formula & method & unit cell volume [Å³] \\
\hline
Mo5SiB2 (Cr5B3 type (D8l), I4/mcm, 32 atoms per cell) & experiment & 398.4 \\
Mg (hcp, P63/mmc, 2 atoms per cell, 300 K) & experiment & 46.45 \\
BaMo2Se2O11 (Cmc21, Z = 4, single crystal, single-crystal diffraction) & experiment & 974.6 \\
Nd2W2O9 (P21/c, 52 atoms per cell, 290 K, diffraction) & experiment & 663.7 \\
K2NaAlF6 (Pa-3, Z = 4, diffraction) & experiment & 529.5 \\
Ge (Fd-3m, 8 atoms per cell, 298 K) & experiment & 181.3 \\
MgFe2O4 (alloy, Fd-3m, Z = 8, powder X-ray diffraction) & experiment & 591.6 \\
BiI (C2/m, 32 atoms per cell, diffraction) & experiment & 1258 \\
BaSiP4H2O14 (P-1, 22 atoms per cell, diffraction) & experiment & 255.8 \\
BaO2 (tetragonal CaC2 type, I4/mmm, Z = 2, 298 K) & experiment & 99.74 \\
H10C5S5N2 (P-1, 44 atoms per cell, 293 K, diffraction) & experiment & 546 \\
C12H16Cl4N2O6Pd (P-1, Z = 1, 173 K, diffraction) & experiment & 463.9 \\